First-principles data

crystal, symmetry, case, lab value, method, result
Al2Ti, Immm, -, -, DFT (PBEsol), lowest optical phonon at the zone centre (negative if imaginary) 221.0 cm⁻¹
Ba2SbF2, I4/mmm, -, -, "r2SCAN+rVV10, for the best-conducting or the mean polarisation", energy of the lowest plasmon for the best-conducting or the mean polarisation 2.13 eV
Se4 Sn1 Zr1, I4̄, -, -, PET-OMAD-S (machine-learned potential), elastic constant C44 8.91 GPa; Poisson's ratio (Hill average) 0.334; longitudinal speed of sound in a polycrystal 1.857 km/s; transverse speed of sound in a polycrystal 0.927 km/s; elastic Debye temperature 99.30 K
PtZrSe2S2, R-3m, -, -, r2SCAN+D4, density 6.05 g/cm³
rock-salt SnS, Fm-3m, -, SnS (Pnma): formation enthalpy -100 kJ/mol, WC, formation energy -0.5 eV per atom
Te2 Tl1 Y1, R3̄m, -, -, DFT (r2SCAN), formation energy -1.3 eV per atom
Cd1 Pt2 Zn1, P4/mmm, -, volume 15.22 Å³/atom (diffraction), DFT (r2SCAN), volume 16 Å³ per atom
Ba2 S3, I4₁md, uniaxial [001] strain of +3%, -, DFT (PBEsol), mean transverse strain -1.177 %
B1 C1 Lu1, Cmcm, -, -, DFT (PBE), density 9.17 g/cm³; energy above competing phases 37 meV/atom; cohesive energy 6.56 eV/atom; states at Fermi level 0.17 per eV per atom
Cs2PdH4, P42/mnm, -, -, r2SCAN+rVV10, density 3.79 g/cm³; energy above competing phases -23 meV/atom; cohesive energy 2.54 eV/atom
1T-TiSe2, P-3m1, -, -, anisotropic Eliashberg theory in PBEsol, superconducting temperature by anisotropic Eliashberg theory 2.0 K
Ni1 Si1 Yb2, R3m, -, -, DFT (PBE), formation energy -0.5 eV per atom